Calculated properties

Crystal; Space group; System; Functional; Remark; Surface electron affinity χ from a semilocal functional [eV]; Surface ionization potential (semilocal DFT) [eV]; experiment
potassium phosphide (K₃P); P6₃/mmc; (10-10) face; r²SCAN+rVV10; -; 1.36; 2.02; -
WSeS; P-3m1; (0001) surface; r²SCAN+rVV10; about 0.7 eV less on a face of like energy; 4.46; 5.20; -
Ba₂Cu₂ZrS₅; C2/m; (10-1) face; r²SCAN+rVV10; about 0.8 eV less on a face of like energy; 4.33; 4.58; -
cubic strontium stannate; -; (100) face; r²SCAN+rVV10; from the mean of two faces 0.7 eV apart; 2.85; 5.13; SrSnO3 (Pnma): surface ionisation energy 8.024 eV (film, 11 nm, in situ UPS)